We ran HSE06+D3(BJ) on ordered PtTe0.5S1.5 (No. 164) (remark: doubtful: it relaxed to a cell whose proportions differ from the given one's by over 8%) and found that its volume per atom is 19.0 Å³ per atom.
When Mn5Si (Amm2) is calculated with r2SCAN meta-GGA, the Drude plasma frequency is 3.48 eV, the square root of the mean-square Fermi velocity is 3.52 ×10⁵ m/s, the interconnect figure of merit ρλ is 15.2 ×10⁻¹⁶ Ω m², the min. plasma freq. is 2.70 eV, the ωp,max is 3.89 eV and the ρλ product along the best axis is 12.5 ×10⁻¹⁶ Ω m².
We ran LDA+U on PbSb2O6 (No. 12) and found that its volume per atom is 14.8 Å³ per atom. Measurements on PbSb2O6 (P-31m) find a volume of 14.49 Å³/atom (diffraction).
We ran PBEsol+SOC on PtGe2 (No. 58) and found that its SC gap is 0.023 meV, its London penetration depth λL is 59 nm, its SC coherence length (ξ) is 3800 nm, its renormalized Sommerfeld coefficient γ0(1 + λep) is 3.1 mJ/(K² mol of formula units), its Fermi-level density of states g(EF) summed over spin is 0.32 per eV per atom and its ħΩ_p is 3.9 eV.